Values from experiment

In the laboratory, Hg3SO6 (P3121, Z = 3) shows a volume of the conventional unit cell of 430.3 Å³.
In the laboratory, Hg3AsSe4I (hexagonal, P63mc, 18 atoms per cell) shows a volume of the conventional unit cell of 510.5 Å³.
In the laboratory, C2H7O4N5 (P21/c, 72 atoms per cell, 100 K, diffraction) shows a volume of the conventional unit cell of 648.6 Å³.
In the laboratory, CaGe (Cmcm, Z = 4, single crystal, 200 K, single-crystal X-ray diffraction) shows a volume of the conventional unit cell of 197.9 Å³.
In the laboratory, ZnO (P63mc, Z = 2) shows a volume of the conventional unit cell of 47.62 Å³.
In the laboratory, Ca2AlPbF9 (P-1, Z = 2, diffraction) shows a volume of the conventional unit cell of 346.7 Å³.
In the laboratory, Hf2SnC (P63/mmc, Z = 2) shows a volume of the conventional unit cell of 135.8 Å³.
In the laboratory, HfRhGe (P-62m, 9 atoms per cell, X-ray powder diffraction) shows a volume of the conventional unit cell of 146.1 Å³.
According to lab measurements, Cd3As2 (D5_9, P42/nmc, 40 atoms per cell) has a volume of the conventional unit cell of 1016 Å³.
In the laboratory, C (graphite β, rhombohedral, R-3m, hexagonal axes, 6 atoms per cell, 298 K) shows a volume of the conventional unit cell of 52.79 Å³.
In the laboratory, TlC4N4H2 (C2/c, Z = 8, 100 K, diffraction) shows a volume of the conventional unit cell of 1086 Å³.
In the laboratory, NiSe2 (penroseite, Pa-3, Z = 4) shows a volume of the conventional unit cell of 215 Å³.
In the laboratory, Sr3UO6 (P21/c, 20 atoms per cell, diffraction) shows a volume of the conventional unit cell of 321.8 Å³.
In the laboratory, C5H5S3 (P212121, Z = 8, 293 K, diffraction) shows a volume of the conventional unit cell of 1392 Å³.
According to lab measurements, Th (fcc, Fm-3m, 4 atoms per cell, 298 K) has a volume of the conventional unit cell of 130.3 Å³.
According to lab measurements, Cs2CdBr4 (Pnma, Z = 4, diffraction) has a volume of the conventional unit cell of 1137 Å³.